We ran r2SCAN on α-Hf and found that its ΔV$_{ZP}$/V$_{static}$ is 0.16 % of volume, its average atomic volume at 300 K is 22.49 Å3/atom, its density ρ at T = 300 K is 13.18 g/cm³, its static-lattice bulk modulus is 110 GPa, its B(0 K) is 110 GPa and its B(300 K) is 109 GPa. As measured, it has a volume of 22.35 Å³/atom (diffraction), a density of 13.1 g/cm³ (α, 300 K) and a bulk modulus of 109 GPa (hcp, polycrystal, 298 K).